Simulation summary

Crystal & Space group & Method & r2SCAN band gap without spin-orbit coupling [eV] & lab value \\
\hline
BaGe7P12 & R-3 & r2SCAN & 1.28 & band gap 1.6 eV (powder, diffuse reflectance) \\
C4H14MgN2O10P2 & P21 & r2SCAN & 4.39 & - \\
calcium hydroxide chloride & P6$_3$mc & r2SCAN & 6.12 & - \\
MgHgSeS & R3m & r2SCAN & 0.79 & - \\
KAu3S2 & P-3m1 & r2SCAN & 1.63 & - \\
In$_2$BeSe$_4$ & I$\bar{4}$ & r2SCAN & 1.77 & - \\
C$_{17}$H$_{13}$ClO$_6$ & P$\bar{1}$ & r2SCAN & 4.02 & - \\
C$_{14}$H$_9$BrN$_4$O & C2/m & r2SCAN & 2.94 & - \\